PBEsol gives TiVCrN3 (space group P-3m1) a theoretical band gap Eg of 0.00 eV.

r2SCAN+U predicts that BaMnAsF (space group P4/nmm) has a theoretical band gap Eg of 1.61 eV.

PBEsol predicts that Pt2In3 (space group P-3m1) has a theoretical band gap Eg of 0.00 eV.

r2SCAN+U predicts that Mn3MoO6 (space group R3) has a theoretical band gap Eg of 1.18 eV.

In the lab, Mo3Ga (Pm-3n) shows a band gap of 0 eV (a metal, no gap). PBE gives A15 Mo3Ga a theoretical band gap Eg of 0.00 eV.

PBE predicts that ordered PtGe0.5Si0.5 (space group P4mm) has a theoretical band gap Eg of 0.00 eV.

In the lab, unstrained BaS (Fm-3m) shows a band gap of 3.81 eV (an indirect gap, at an unstated temperature). PBE0 gives rock-salt BaS (under biaxial strain of -1.5% in the (111) plane) a theoretical band gap Eg of 3.89 eV.

When unstrained GaN (hexagonal, P63mc) is measured, the band gap is 3.4 eV. GW (G₀W₀@PBEsol) gives hexagonal GaN (under biaxial strain of -2% in the (0001) plane) a theoretical band gap Eg of 3.25 eV.

r2SCAN+rVV10 gives AcBr3 (space group P63/m) a theoretical band gap Eg of 4.55 eV.

r2SCAN+D4 gives CSCl6 (space group P-1) a theoretical band gap Eg of 2.18 eV.

Experiment gives SnS2 (P-3m1) a band gap of 2.1 eV (n-type). GW (G₀W₀@PBE) gives 2H-SnS2 (pressure: 1.5 GPa) a theoretical band gap Eg of 1.74 eV.

r2SCAN+rVV10 gives KAlHF3 (space group P4bm) a theoretical band gap Eg of 6.61 eV.